Simulation summary

| Compound | Space group | System | Theory | Remark | Average volume per atom [A^3/atom] | measured |
|---|---|---|---|---|---|---|
| Ba$_{16}$RhZr$_{7}$O$_{32}$ | #123 | - | r2SCAN0 | - | 16.5 | - |
| La$_{2}$IrAg | #11 | - | DFT-r2SCAN | - | 26.9 | - |
| SrAl$_{2}$C$_{2}$ | #164 | - | HSEsol | - | 13.8 | - |
| Y8PtTe4Se3 | R-3m | - | r2SCAN+rVV10 | - | 26.8 | - |
| O1-NiO$_{2}$ | - | - | rev-vdW-DF2 | doubtful: it relaxed to a cell whose proportions differ from the given one's by over 8% | 9.8 | - |
| Mo$_{3}$Pd$_{13}$ | #38 | - | DFT-r2SCAN | - | 14.9 | - |
| Sc$_{2}$SnN | #194 | - | r2SCAN+rVV10 | - | 16.8 | - |
| K4OBrI | I4mm | - | DFT-r2SCAN | - | 33.0 | - |
| Cs$_{2}$PdTe$_{2}$ | #71 | - | DFT-PBEsol | - | 37.1 | - |
| Na$_{2}$CdCl$_{4}$ | #65 | - | PET-OMat-S (machine-learned potential) | - | 26.3 | - |
| Cs2PdI2Cl2 | Pmm2 | - | r2SCAN+rVV10 | - | 41.8 | - |
| Bi | #65 | - | r2SCAN+rVV10 | - | 34.0 | Bi (R-3m): volume = 35.07 Å³/atom (78 K, diffraction) |
| B2AsP | I-42d | - | DFT-r2SCAN | - | 12.6 | - |
| Ba$_{2}$Pd$_{6}$SiB | #166 | - | DFT-r2SCAN | - | 19.1 | - |
| Ba5SbI4 | I4/m | - | DFT-r2SCAN | - | 43.3 | - |
| BaCoFeCmO$_{6}$ | #8 | - | r2SCAN+U | - | 11.7 | - |
| HfSb$_{2}$ | #58 | no spin | r2SCAN+rVV10 | - | 24.0 | HfSb2 (Pnnm): volume = 24.00 Å³/atom (diffraction) |
| Mg$_{2}$ZnO$_{3}$ | #164 | - | DFT-r2SCAN | - | 9.4 | - |
| Zr$_{0.75}$Ru$_{0.25}$O$_{2}$ | #14 | randomly substituted solid solution | DFT-r2SCAN | - | 11.6 | - |
| CaRu$_{2}$O$_{6}$ | #62 | - | DFT-r2SCAN | - | 11.6 | - |
| YZnGe$_{2}$ | #139 | - | DFT-r2SCAN | - | 19.4 | - |
| NbRu$_{2}$Zn | #225 | - | DFT-r2SCAN | - | 14.5 | - |
| tetragonal ADA (NH$_{6}$AsO$_{4}$) | - | - | vdW-DF3-opt2 | - | 9.3 | volume = 9.53 Å³/atom (diffraction) |
| Ti$_{6}$NbGa | #38 | - | DFT-PBEsol | - | 16.4 | - |